DFT results

* zinc-blende ZnSe (F-43m), -1.6% uniaxial strain along [001]: RPBE+D3 computed bandgap 1.38 eV; vs experiment: unstrained ZnSe (F-43m): band gap = 2.82 eV
* zinc-blende cadmium(II) telluride (F-43m, no. 216): SCAN computed bandgap 1.01 eV; vs experiment: band gap = 1.45 eV (bulk)
* TiTa2NbGe4 (I-4m2, no. 119): r2SCAN computed bandgap 0.00 eV
* ThNI (thorium nitride iodide) (P4/nmm, no. 129): DD-r2SCANH with spin-orbit coupling computed bandgap 3.98 eV
* AlIrAgCu (P3m1, no. 156), constrained to the RuIrAgCu lattice: PBEsol computed bandgap 0.00 eV
* AgTcO4 (silver pertechnetate) (I4_1/amd, no. 141): HSE06 computed bandgap 3.13 eV
* zinc-blende beryllium monosulfide: PBE computed bandgap 3.15 eV; vs experiment: band gap = 5.5 eV
* NaFeO3 (Fd-3m): r2SCAN+U computed bandgap 0.43 eV
* Ni3Cu3Sn2 (Pm, no. 6), under 2.5 GPa pressure: PBEsol computed bandgap 0.00 eV
* monoclinic sodium azide: HSE06 computed bandgap 5.38 eV
* PbGe2S3 (Cmc2_1, no. 36): HSE06 computed bandgap 1.40 eV
* c-boron monophosphide, +1.2% [111] uniaxial strain: PBE0 computed bandgap 2.80 eV; vs experiment: unstrained BP (F-43m): band gap = 2.0 eV (300 K)
* Ta2Nb3Si2B (Ima2, no. 46): PBE computed bandgap 0.00 eV
* CuBSeS (I212121): HSE06 computed bandgap 2.58 eV
* ScGaN2 (P3m1, no. 156), -1.5% equibiaxial strain in (0001): HSE06 computed bandgap 3.67 eV
* BaPb2S3 (P-3m1, no. 164): G0W0 with spin-orbit coupling computed bandgap 1.59 eV